We ran HSE06 on SrCe2O4 (Cmcm) and found that its theoretical least direct gap is 1.78 eV.
We ran G0W0@PBE on HgTlCl3 (No. 62) (using the r2SCAN-rVV10 relaxed structure) and found that its theoretical least direct gap is 4.03 eV. When it is measured, the band gap is 2.74 eV (single crystal, 292 K, optical absorption edge).
We ran r2SCAN on RhCo2Rb2S4 (No. 69) and found that its theoretical least direct gap is 0.76 eV.
When PuZnNaO5 (No. 15) is calculated with HSE06, the theoretical least direct gap is 2.79 eV.
We ran HSE06 on Cd2Cl3F (C2/m) and found that its theoretical least direct gap is 4.90 eV and its theoretical band gap with spin-orbit coupling is 4.90 eV.
We ran HSE06 on SnGe2Se3 (No. 11) and found that its theoretical least direct gap is 1.11 eV, its theoretical band gap with spin-orbit coupling is 0.78 eV and its theoretical least direct gap with spin-orbit coupling is 1.08 eV.
We ran HSE06 on Bi3YO4Cl4 (No. 25) and found that its theoretical least direct gap is 3.82 eV, its theoretical band gap with spin-orbit coupling is 3.37 eV and its theoretical least direct gap with spin-orbit coupling is 3.37 eV.
When Al2Ag2TeS3 (No. 5) is calculated with HSE06, the theoretical least direct gap is 2.64 eV and the theoretical band gap with spin-orbit coupling is 2.53 eV.
We ran HSE06 on AuPuP2O8 (No. 12) and found that its theoretical least direct gap is 1.24 eV.
We ran HSE06 on SnSiF6 (No. 225) and found that its theoretical least direct gap is 6.40 eV, its theoretical band gap with spin-orbit coupling is 6.06 eV and its theoretical least direct gap with spin-orbit coupling is 6.34 eV.
When Rb2Ga2P2S9 (Pmn21) is calculated with HSE06, the theoretical least direct gap is 3.66 eV and the theoretical band gap with spin-orbit coupling is 3.66 eV.
We ran HSE06 on InV4Se8 (R-3m) and found that its theoretical least direct gap is 0.31 eV.
When Li5GeP3 (No. 14) is calculated with HSE06, the theoretical least direct gap is 1.94 eV and the theoretical band gap with spin-orbit coupling is 1.52 eV.
We ran r2SCAN on Ca2YbTaO6 (Pc) and found that its theoretical least direct gap is 0.99 eV and its theoretical band gap with spin-orbit coupling is 0.76 eV.
When Sr2Hf7O16 (R-3) is calculated with HSE06, the theoretical least direct gap is 6.34 eV.
We ran HSE06 on In2MgI4 (No. 135) and found that its theoretical least direct gap is 2.70 eV.
We ran r2SCAN+rVV10 on Rb2BiTe2 (Cmc21) and found that its theoretical least direct gap is 0.60 eV and its theoretical band gap with spin-orbit coupling is 0.18 eV.
When AlSr2NaP3 (No. 12) is calculated with HSE06, the theoretical least direct gap is 0.97 eV.
We ran HSE06 on AlCdSbS (No. 160) and found that its theoretical least direct gap is 1.02 eV, its theoretical band gap with spin-orbit coupling is 0.81 eV, its density is 4.45 g/cm³ and its energy above competing phases is 14 meV/atom.
When CoAcAsO6 (No. 5) is calculated with HSE06, the theoretical least direct gap is 3.04 eV and the theoretical band gap with spin-orbit coupling is 3.03 eV.
When IrPSe (P213) is calculated with HSE06, the theoretical least direct gap is 2.73 eV, the theoretical band gap with spin-orbit coupling is 2.22 eV and the theoretical least direct gap with spin-orbit coupling is 2.69 eV.
We ran r2SCAN+rVV10 on CdBaRb2P2 (No. 26) and found that its theoretical least direct gap is 0.45 eV.
When C18H16O5S (No. 2) is calculated with HSE06, the theoretical least direct gap is 3.40 eV and the theoretical band gap with spin-orbit coupling is 3.28 eV.
When FeV2S4 (P1) is calculated with HSE06, the theoretical least direct gap is 1.30 eV.
We ran r2SCAN+U on Ag2PuCl6 (Pnnm) and found that its theoretical least direct gap is 0.62 eV and its theoretical band gap with spin-orbit coupling is 0.66 eV.
We ran HSE06 on SnAlCuS4 (No. 74) and found that its theoretical least direct gap is 1.53 eV and its theoretical band gap with spin-orbit coupling is 1.46 eV.
When ZnHgNa2F8 (No. 2) is calculated with HSE06, the theoretical least direct gap is 1.55 eV and the theoretical band gap with spin-orbit coupling is 1.48 eV.
We ran r2SCAN on ReRbF8 (No. 129) and found that its theoretical least direct gap is 2.27 eV and its theoretical band gap with spin-orbit coupling is 2.23 eV.
When WLaN3 (No. 160) is calculated with HSE06, the theoretical least direct gap is 2.72 eV, the theoretical band gap with spin-orbit coupling is 1.36 eV and the theoretical least direct gap with spin-orbit coupling is 2.51 eV. When WLaN3 (R3c) is measured, the smallest direct gap is 2.2 eV (powder) and the band gap is 1.2 eV (powder).
When Li2YbTa2O7 (I4/mmm) is calculated with HSE06, the theoretical least direct gap is 0.70 eV.
When CeTl2As2O6 (No. 12) is calculated with HSE06, the theoretical least direct gap is 1.96 eV, the theoretical band gap with spin-orbit coupling is 1.85 eV and the theoretical least direct gap with spin-orbit coupling is 1.85 eV.
We ran r2SCAN+U on V3O6(AsO4) (P-4m2) and found that its theoretical least direct gap is 1.96 eV.